First-principles data

Mo1 Te8 Ti1 W2 (space group P-6m2), ε_[11-20] = +0.75%, uniaxial by r²SCAN+rVV10 (remark: without LO-TO splitting) → top optical phonon 298 cm⁻¹
A15 Fe by EAM (force field) (remark: without LO-TO splitting) → top optical phonon 401 cm⁻¹
NaYS2 (space group I41/amd) by r2SCAN meta-GGA (remark: without LO-TO splitting) → top optical phonon 259 cm⁻¹ [observed: NaYS2 (R-3m): highest zone-centre phonon = 279 cm⁻¹ (powder, Raman)]
SnSiSe4 (space group P-42c) by r²SCAN+rVV10 (remark: without LO-TO splitting) → top optical phonon 465 cm⁻¹
Rh3 Sb1 Zn2 (space group P-3m1), uniaxial [11-20] strain of +3%, laterally clamped by DFT (PBEsol) (remark: without LO-TO splitting) → top optical phonon 201 cm⁻¹
Al1 La1 O6 W1 (space group P312) by r2SCAN meta-GGA (remark: without LO-TO splitting) → top optical phonon 823 cm⁻¹
As2 In5 P2 Sb1 (space group Cm), ε_[100] = +0.8%, uniaxial by PET-OMAD-S (machine-learned potential) (remark: without LO-TO splitting) → top optical phonon 308 cm⁻¹
Al1 Cu1 Se2 (space group R3m) by r2SCAN meta-GGA (remark: without LO-TO splitting) → top optical phonon 430 cm⁻¹
Te2 Zr1 (space group Fd-3m) by BLYP (remark: without LO-TO splitting) → top optical phonon 187 cm⁻¹
Al2 Au1 Y1 Zn1 (space group I4mm) by HSE12s (remark: without LO-TO splitting) → top optical phonon 297 cm⁻¹
Al2 Ru5 Ti1 W2 (space group P4/mmm) by DFT (PBEsol) (remark: without LO-TO splitting) → top optical phonon 365 cm⁻¹
AuAgIn2O4 (space group P-6m2), at 4 GPa by HSE06 hybrid DFT (remark: without LO-TO splitting) → top optical phonon 694 cm⁻¹
F12 Mg1 Sb2 (space group P-1) by r²SCAN+rVV10 (remark: without LO-TO splitting) → top optical phonon 709 cm⁻¹
Ge3 Sn1 V4 (space group R3m) by r2SCAN meta-GGA (remark: without LO-TO splitting) → top optical phonon 308 cm⁻¹
C15 ZrCr2 (space group Fd-3m) by DFT-LDA (remark: without LO-TO splitting) → top optical phonon 362 cm⁻¹
F6 K1 U1 (space group R-3) by DFT (PBEsol) (remark: without LO-TO splitting) → top optical phonon 593 cm⁻¹
F1 Si1 Sr1 (space group R-3m) by r2SCAN meta-GGA (remark: without LO-TO splitting) → top optical phonon 387 cm⁻¹
CuInSSe (space group I212121), -2.25% uniaxial strain along [001] by CHGNet 0.3.0 (machine-learned potential) (remark: without LO-TO splitting) → top optical phonon 227 cm⁻¹
Co1 O3 Si1 (space group Pbca) by r²SCAN+U (remark: without LO-TO splitting) → top optical phonon 1110 cm⁻¹
Br1 Cr2 I1 S2 (space group Pmm2) by r²SCAN+rVV10 (remark: without LO-TO splitting) → top optical phonon 367 cm⁻¹
Cr2 Fe1 (space group Fmmm) by DFT (PBEsol) (remark: without LO-TO splitting) → top optical phonon 314 cm⁻¹
Cd1 Hg3 Te8 Zn4 (space group P3m1) by DFT (PBEsol) (remark: without LO-TO splitting) → top optical phonon 189 cm⁻¹
Cs2 F4 O1 Te1 (space group Cmcm) by r2SCAN meta-GGA (remark: without LO-TO splitting) → top optical phonon 836 cm⁻¹
Ag1 I1 O3 (space group R3m) by vdW-DF3-opt2 (remark: without LO-TO splitting) → top optical phonon 679 cm⁻¹
Na2 O7 Te1 U1 (space group Ama2) by r2SCAN meta-GGA (remark: without LO-TO splitting) → top optical phonon 805 cm⁻¹
Cd6 Hf1 O8 (space group Fm-3m) by r2SCAN meta-GGA (remark: without LO-TO splitting) → top optical phonon 599 cm⁻¹
Br4 Li1 Ru1 (space group I-4) by HSE06 hybrid DFT (remark: doubtful: a missing or small moment may come from starting with too little spin, or none; without LO-TO splitting) → top optical phonon 297 cm⁻¹
Ga5 In2 Sb7 (space group R3m) by MACE-MPA-0+D3(BJ) (machine-learned potential) (remark: without LO-TO splitting) → top optical phonon 206 cm⁻¹
C3 Nb2 Ti2 (space group I4/mmm) by DFT (PBEsol) (remark: without LO-TO splitting) → top optical phonon 762 cm⁻¹
YHgPb (space group P63mc) by MACE-MPA-0 (machine-learned potential) (remark: doubtful: it relaxed to a cell whose proportions differ from the given one's by over 8%; without LO-TO splitting) → top optical phonon 128 cm⁻¹
Ca2 Cu1 In1 P2 (space group P-6m2), fixed Ca₂AuCuP₂ cell by r2SCAN meta-GGA (remark: without LO-TO splitting) → top optical phonon 386 cm⁻¹
Cu5 Ge1 (space group C2/m) by r2SCAN meta-GGA (remark: without LO-TO splitting) → top optical phonon 234 cm⁻¹